DFT results

sodium scandium indium oxide (Na3Sc2InO6) [C2/m] by r²SCAN → E_hull 20 meV per atom, cohesive energy 5.24 eV/atom, ρ 4.30 g/cc
CoIrLaO6Ra [P1] by r²SCAN+U shifted to the HSE06 gap → computed absorption threshold measured from the band-gap energy 0.02 eV, direct absorption edge (α = 10 μm⁻¹) 1.42 eV, α_dir(589 nm) 11 per μm, photovoltaic efficiency limit of a 0.5 μm film from direct optical transitions 32.1 %
AsB3O6 [C2] by r²SCAN → % change in a per 1% change in cell volume -0.30, percent change in lattice parameter b per 1% change in volume 1.09, Δc/c (%) per 1% ΔV/V 0.23
lanthanum titanium nitride (LaTiN2) [R-3m] by HSE06 → formation energy -1.4 eV/atom
YAlSi [Cmcm] by r²SCAN → formation energy -0.7 eV/atom
O66.67Ti33.33 glass, Cd(Ti), mean value for the sites sampled by r²SCAN (remark: the same calculation in HSE06 failed its lab check; a learned potential made the glass) → (0/−1) charge transition level above the VBM 1.60 eV, (−1/−2) charge transition level above the VBM 0.60 eV, (0/−2) charge transition level above the VBM 1.10 eV
potassium strontium cadmium antimonide (K2SrCdSb2) [Pmc21] by HSE06+SOC → carrier concentration n = p in the undoped material at 600 K 1.1e+16 cm^-3, carrier concentration n = p in the undoped material at 900 K 2.5e+17 cm^-3
fluorite plutonium dioxide by PBEsol+U → maximum spin magnetic moment on a single atom 3.847 Bohr magnetons
intermetallic HfNiPd2 [P4/mmm] by r²SCAN → Hf 5d PDOS at EF (states/eV/Hf atom) 0.11, Ni 3d PDOS at EF (states/eV/Ni atom) 0.069, Pd 4d PDOS at EF (states/eV/Pd atom) 0.026
ZrVGe [P4/nmm] by r²SCAN → density of states at the Fermi energy 0.43 per eV per atom
MgAl2O4 (magnesium aluminate) [Imma] by r²SCAN → mean atomic volume 9 Å3/atom; vs expt.: MgAl2O4 (Fd-3m): volume 9.42 Å³/atom (diffraction)
LiAgSn2Si3As6 [I222], temperature: 300 by r²SCAN+rVV10 → LTC in the direction of easiest heat flow at 300 K from the phonon Boltzmann equation at the r2SCAN level 2.00 W/(m·K), Tr(κL)/3 of the isotopically pure material at 300 K (BTE, r2SCAN functional) 1.90 W/(m·K), four-phonon scattering fraction for heat-carrying modes at 300 K from the Boltzmann transport equation with r2SCAN 7.8 %, phonon MFP at 50% of cumulative κL at 300 K from the Boltzmann transport equation with r2SCAN 66.9 nm, lattice thermal conductivity along the a axis at 300 K from the Boltzmann transport equation with r2SCAN 2.00 W/(m·K), phonon thermal conductivity along b at 300 K from r²SCAN Boltzmann transport calculations 1.78 W/(m·K)
BiCdClSe2 [C2/m] by r²SCAN+rVV10 → E_hull 15 meV per atom, cohesive energy 2.90 eV/atom, ρ 6.51 g/cc, E_form (SOC) -0.731 eV/atom
cadmium beryllium oxide (CdBeO2) [I-42d] by r²SCAN → average Bader volume per Cd atom 14.5 Å^3, average Bader volume per Be atom 1.4 Å^3, average Bader volume per O atom 12.8 Å^3
Tl2SrSnO6 [R3] by HSE06 → computed VBM–CBM gap 1.5 eV
sodium manganese plutonium sulfide (Na2MnPuS4) [P2/m] by r²SCAN → number of electrons in occupied 3d states per Mn atom 5.3, occupied Mn 3d band center relative to the valence band maximum -2.74 eV, number of electrons in occupied 6d states per Pu atom 2.4, number of electrons in occupied 5f states per Pu atom 5.1, occupied Pu 5f band center relative to the valence band maximum -1.62 eV, number of electrons in occupied 3p states per S atom 4.8
MgZrRhAl [F-43m] by r²SCAN (remark: signs depend on the cell's orientation) → linear EO (Pockels) coefficient r41 0.24 pm/V
In on AlAs(110) by r²SCAN with HSE06 band edges (remark: this method failed a lab check: a barrier's change between two contacts on one III–V crystal; this method failed a lab check: a barrier's change between two nitrides or other such compounds on Si or Ge) → Ec − EF at the interface 1.15 eV, EF − Ev at the interface 0.85 eV
intermetallic Ba3CaPd [Pm-3m] by r²SCAN (remark: metallic, and in good metals electrons carry most of the heat) → bulk/shear modulus ratio 1.73, P-wave velocity VP 2.87 km s⁻¹, transverse elastic wave velocity vt 1.64 km s⁻¹, vm 1.82 km s⁻¹, θ_Debye 146 K, minimum lattice thermal conductivity 0.25 W/(m·K)
intermetallic K2AgBi [Cmcm] by r²SCAN+rVV10 → electric field gradient (EFG) Vzz at bismuth nuclei -23.9 ×10²¹ V/m², (Vxx − Vyy)/Vzz at the Bi site 0.95, Bi quadrupolar coupling constant CQ (absolute value) 244 MHz, position of the highest-frequency peak in the bismuth NQR spectrum 37.5 MHz
scandium protactinium telluride (ScPaTe4) [P2/m] by r²SCAN+rVV10 → average Bader volume per Sc atom 11.9 Å^3, average Bader volume per Pa atom 21.9 Å^3, average Bader volume per Te atom 42.9 Å^3
Mn3S2Te2Zn [R3m], in the unit cell of Cd3ZnS2Te2 by LDA → magnetic moment per atom 1.9 μ_B/atom
intermetallic Sr2PtAl7 [P-4m2] by r²SCAN → bare conduction-electron plasma energy Ep 4.41 eV, smallest eigenvalue of the unscreened plasma frequency tensor 2.72 eV, lowest plasmon energy 13.26 eV, LSPR quality factor −ε′/ε″ (λ = 633 nm) 0.03, solar absorptance of an opaque sample 40 %, light transmittance τv of a 10 nm layer 18 %
VMn2Al [I4/mmm] by r²SCAN+rVV10 (remark: doubtful) → magnetic moment per atom 1.0 μ_B/atom; vs expt.: VMn2Al (Fm-3m): saturation moment per atom 0.4575 μB (polycrystal, 5 K, SQUID VSM magnetisation)
intermetallic InGa [C2/m] by r²SCAN → resistivity × MFP, worst axis 9.22 ×10⁻¹⁶ Ω m²
silver palladium selenide (AgPdSe4) [P2/m] by r²SCAN → mean atomic volume 22 Å3/atom
trigonal BaMg2P2(10-11) with a rhombohedral KNdTe2(10-11) overlayer by r²SCAN+rVV10 → interface separation energy 0.44 J/m², d_min (film–substrate) 2.86 Å, interface dipole barrier -0.48 eV
C12H13F3N2O4 [P21] by r²SCAN+rVV10 shifted to the HSE06 gap → n (λ = 589 nm, E nearly ⊥ bc) 1.57, n (E ∥ b, λ = 589 nm) 1.69, refractive index at 10° from [001] at a wavelength of 589 nm 1.74
ZnPdNiIn [F-43m] by PBEsol → elastic constant C44 59.92 GPa, Drude plasma energy ħω_p averaged over directions 7.196 eV, orientationally averaged ρλ figure of merit 7.688 10⁻¹⁶ Ω m², Poisson's ratio (Voigt–Reuss–Hill average) 0.442
intermetallic Mg2ZrAg3 [P4/mmm] by r²SCAN → electric field gradient (EFG) Vzz at magnesium nuclei 0.06 ×10²¹ V/m², (Vxx − Vyy)/Vzz at the Mg site 0.00, Mg quadrupolar coupling constant CQ (absolute value) 0.278 MHz, position of the highest-frequency peak in the magnesium NQR spectrum 0.083 MHz, electric field gradient (EFG) Vzz at zirconium nuclei 1.82 ×10²¹ V/m², (Vxx − Vyy)/Vzz at the Zr site 0.00
molybdenum tantalum niobium carbide (Mo3Ta2NbC6) [P-3m1] by r²SCAN → density of states within about 0.4 eV of the Fermi energy 0.447 states/eV per atom
intermetallic CaAgIn3 [P21/m] by r²SCAN → computed VBM–CBM gap 0.0 eV